First-principles data

RaAt2 [Fm-3m] was studied in r2SCAN+rVV10, where its hull distance equals 39 meV atom⁻¹, its mass density equals 6.68 g cm⁻³ and its ΔE_f with SOC equals -1.611 eV per atom.

K2GdP2S7 [No. 5] was studied in r2SCAN+rVV10, where its hull distance equals 2 meV atom⁻¹, its cohesive energy E_c equals 4.09 eV per atom and its mass density equals 2.79 g cm⁻³.

Within r²SCAN, Na4Sr3P4 [No. 71] is found to have a hull distance of 67 meV atom⁻¹, a cohesive energy E_c of 2.95 eV per atom and a mass density of 3.01 g cm⁻³.

Li2MnTiO4 [No. 119] was studied in r2SCAN+U, where its hull distance equals 57 meV atom⁻¹ and its mass density equals 3.91 g cm⁻³.

SrCrAmO4 [I4mm] was studied in r2SCAN+U, where its hull distance equals 0.0 meV atom⁻¹, its mass density equals 8.21 g cm⁻³ and its ΔE_f with SOC equals -2.964 eV per atom.

nickel orthotellurate [No. 148] was studied in r2SCAN+U, where its hull distance equals 39 meV atom⁻¹, its mass density equals 6.09 g cm⁻³ and its ΔE_f with SOC equals -1.216 eV per atom. Experiment gives Ni3TeO6 (R3) a formation enthalpy of -1265 kJ/mol (powder, 298 K, transpiration vapour pressure).

Within r2SCAN+U, CsCeMo2O8 [No. 164] is found to have a hull distance of 32 meV atom⁻¹ and a mass density of 3.64 g cm⁻³.

Within r²SCAN, Na4AgCl5 [No. 71] is found to have a hull distance of 2 meV atom⁻¹, a cohesive energy E_c of 3.17 eV per atom and a mass density of 2.86 g cm⁻³.

CuZn2Ta2O8 [No. 15] was studied in r2SCAN+U, where its hull distance equals 33 meV atom⁻¹, its mass density equals 7.80 g cm⁻³ and its ΔE_f with SOC equals -2.356 eV per atom.